Measured properties

Experiment gives SiMo3 (Pm-3n, Z = 2, diffraction) a unit cell volume of 117 Å³.
Experiment gives ZrFe2 (MgCu2 type (C15), Fd-3m, 24 atoms per cell) a unit cell volume of 349 Å³.
Experiment gives SiC (α, P63mc, 12 atoms per cell, 298 K) a unit cell volume of 124 Å³.
Experiment gives TmAl2 (Cu2Mg type, Fd-3m, Z = 8) a unit cell volume of 469 Å³.